Computed values

crystal  space group  measured  theory  remark  result
Sc3Au2Ga  P4/mmm  -  r²SCAN  without LO-TO splitting  top optical phonon 233 cm⁻¹
rhombohedral InPt8Sr3  No. 160  -  r²SCAN  -  plasma frequency 3.50 eV; rms Fermi velocity 5.04 ×10⁵ m/s; resistivity times mean free path 21.9 ×10⁻¹⁶ Ω m²; lowest plasma frequency 3.28 eV; highest plasma frequency 3.61 eV; resistivity times mean free path along best axis 20.1 ×10⁻¹⁶ Ω m²
indium antimonide-IV  No. 63  InSb (F-43m): highest zone-centre phonon 184.8 cm⁻¹  GGA-PBEsol  without LO-TO splitting  top optical phonon 134 cm⁻¹
amorphous Ti48Al40Hf12 oxide  -  -  r2SCAN+rVV10  a learned potential made the glass  harmonic heat capacity (500 K) 0.718 J/(g K); harmonic heat capacity (600 K) 0.749 J/(g K)